First-principles data

crystal  symmetry  case  method  remark  formation energy [eV per atom]  expt.
Au2In2MgNa  P-3m1  -  OFR2  -  -0.36  -
CaIO2Sb  P21/m  -  DFT-r2SCAN  -  -2.01  -
BaMgAu2  R-3m  -  DFT-r2SCAN  -  -0.71  -
S10Ta2W3  Cm  two-dimensional crystal, 1L  PET-MAD-S 1.6 (machine-learned potential)  doubtful: it includes the strain energy of another functional's geometry  -1.05  -
Au8Li  I4/mmm  -  MACE-MPA-0 (machine-learned potential)  -  -0.16  -
AuCu2GaSc4  R-3m  -  DFT-PBEsol  -  -0.52  -
CsFrH2Pt  P4/nmm  superlattice with 4/4 periodicity  DFT-r2SCAN  -  -0.37  -
CrNb5O6  I4/mmm  -  DFT-r2SCAN  -  -2.13  -
HfMo4  R-3m  -  PET-OMat-S (machine-learned potential)  -  -0.06  -
Pb3Se5Sn3Te  P3m1  -  MS0  doubtful: it includes the strain energy of another functional's geometry  -0.40  -
Ca2ZrS4  Pnma  -  r2SCAN+rVV10  -  -2.15  -
BiSSc  P4/nmm  -  PET-OMat-S (machine-learned potential)  -  -0.88  -
AlCuZr  P-6m2  -  SevenNet-0 (machine-learned potential)  doubtful  -0.39  -
CdxMg1−xCN2 (x = 0.633)  R-3m  randomly substituted solid solution  DFT-r2SCAN  -  -0.28  -
L12 FePd3  Pm-3m  -  BEEF-vdW, with its ensemble's spread  -  -0.11  formation enthalpy -63.99 kJ/mol (high-temperature direct synthesis calorimetry)
ordered RbGa0.5Al0.5Sn2  Cc  -  DFT-r2SCAN  -  -0.16  -
Cd2Se3Zn  Cc  -  DFT (LDA)  doubtful: it includes the strain energy of another functional's geometry  -0.56  -
Al3MoO6  P21/m  -  r2SCAN+U  -  -2.99  -
LiNi2Si  Fm-3m  -  AM05  -  -0.54  -
TiCoGe2  Pbam  -  DFT-r2SCAN  -  -0.40  -
Co3Cu5  P4mm  -  DFT-PBEsol  -  0.11  -
C8H5BrO4  P-1  -  r2SCAN+rVV10  -  -0.44  -
Au3C6LiNa2  R32  -  DFT-r2SCAN  -  0.16  -
Fr4HfSe4  I-42m  -  r2SCAN+rVV10  -  -1.47  -
β-As2Te3  -  -  HSE06+D3  -  0.00  As2Te3 (monoclinic, C2/m): formation enthalpy -37.7 kJ/mol (298.15 K)
Sc2S3  R-3c  -  vdW-DF-cx  doubtful: it includes the strain energy of another functional's geometry  -2.05  Sc2S3 (Fddd): formation enthalpy -1171.5 kJ/mol, or -2.4284 eV/atom (298 K)
Cu5F8  C2/m  -  r2SCAN+U  -  -1.62  -
InO4P  I41/amd  -  DFT-r2SCAN  -  -2.21  -
α-Al2O3  -  -  r2SCAN+D4  -  -3.36  formation enthalpy -1675.7 kJ/mol, or -3.4735 eV/atom (α)
9R-BaGeO3  R-3m  -  DFT-r2SCAN  -  -2.41  -
C10H18O3  P-1  -  r2SCAN+rVV10  -  -0.35  -
Cd6STe5  C2/m  -  DFT-r2SCAN  doubtful: it includes the strain energy of another functional's geometry  -0.41  -